Calculated properties

LiTmS$_{2}$ (R$\bar{3}$m)
functional: DFT (PBEsol)
magnetic moment: 0.5 μB per atom

PdSc$_{2}$O$_{4}$ (P2$_{1}$/c)
functional: r2SCAN meta-GGA
magnetic moment: 0.0 μB per atom

Tl$_{2}$MnSnTe$_{4}$ (I$\bar{4}$2m)
functional: r2SCAN meta-GGA
magnetic moment: 0.0 μB per atom

KCuMnSe$_{2}$S (Cmcm)
functional: r2SCAN meta-GGA
magnetic moment: 0.5 μB per atom

K$_{2}$FeBr$_{4}$ (P$\bar{1}$)
functional: r²SCAN+U+rVV10
magnetic moment: 0.0 μB per atom

GdAgIn (P$\bar{6}$2m)
functional: DFT (PBEsol)
magnetic moment: 2.4 μB per atom

PrCuGe$_{2}$ (Cmcm)
functional: r²SCAN+rVV10
remark: 4f moments left out
magnetic moment: 0.0 μB per atom

La$_{2}$AcPuO$_{8}$ (P2/m)
functional: r2SCAN meta-GGA
magnetic moment: 0.1 μB per atom

NiPt$_{7}$ (P$\bar{4}$3m)
functional: r2SCAN meta-GGA
remark: the magnetic order is undecided
magnetic moment: 0.3 μB per atom

Tm$_{2}$GeTe$_{4}$ (P1)
functional: r²SCAN+rVV10
remark: 4f moments left out
magnetic moment: 0.0 μB per atom

LiMgPdSn-type CrFeCoGe
functional: r2SCAN meta-GGA
magnetic moment: 0.8 μB per atom
lab value: saturation moment per atom 0.75 μB (polycrystal, 5 K, M(H) in a PPMS)

Co2CuAl4 (C2/m)
functional: PBEsol+SOC
magnetic moment: 0.2 μB per atom

CaLa$_{2}$MgFe (P4/mmm)
functional: r2SCAN meta-GGA
magnetic moment: 0.0 μB per atom

Na$_{3}$AcNp$_{2}$Te$_{6}$ (C2/m)
functional: r²SCAN+rVV10
magnetic moment: 0.7 μB per atom

CsBa$_{2}$Ta$_{2}$O$_{6}$(BO$_{3}$) (P$\bar{4}$2$_{1}$m)
functional: r2SCAN meta-GGA
magnetic moment: 0.0 μB per atom

Ba$_{3}$Sc$_{2}$TaO$_{9}$ (P$\bar{3}$m1)
functional: r2SCAN meta-GGA
magnetic moment: 0.1 μB per atom

Li$_{2}$MnCl$_{4}$ (I$\bar{4}$2m), parallel magnetic moments
functional: PBEsol+U
magnetic moment: 0.7 μB per atom

Al$_{2}$TiS$_{4}$ (Fd$\bar{3}$m)
functional: r²SCAN+rVV10
magnetic moment: 0.0 μB per atom

Pt$_{4}$GaSi$_{3}$ (Pm)
functional: r2SCAN meta-GGA
magnetic moment: 0.0 μB per atom

YSc$_{5}$In$_{6}$ (Immm)
functional: r2SCAN meta-GGA
magnetic moment: 0.0 μB per atom

Y$_{6}$Ag$_{2}$Ge (P$\bar{6}$2m)
functional: r2SCAN meta-GGA
magnetic moment: 0.4 μB per atom

sodium octahydridotriborate (Pmn2$_{1}$)
functional: r²SCAN+rVV10
magnetic moment: 0.0 μB per atom

BaLa$_{2}$FeN$_{4}$ (Cmcm)
functional: r2SCAN meta-GGA
magnetic moment: 0.0 μB per atom

LaCrAl$_{11}$ (C2/m)
functional: r2SCAN meta-GGA
magnetic moment: 0.0 μB per atom